Be3Mn2Ge (P6_3/mmc) by r2SCAN → largest atom-resolved magnetic moment 3.09 μB, saturation magnetization 0.00 T, magnitude of the spin polarisation of the Fermi-level density of states 0.0 %, energy gain of the FM state over the most stable alternative spin configuration -5 meV per magnetic atom
double perovskite ReFeMn2O6 by r²SCAN+U → largest atom-resolved magnetic moment 4.14 μB, saturation magnetization 0.00 T, energy gain of the FM state over the most stable alternative spin configuration -25 meV per magnetic atom; vs experiment: ordered moment = 4.86 μB (for Fe, 1.5 K, neutron powder diffraction), saturation moment per atom = 0.5 μB (magnetisation)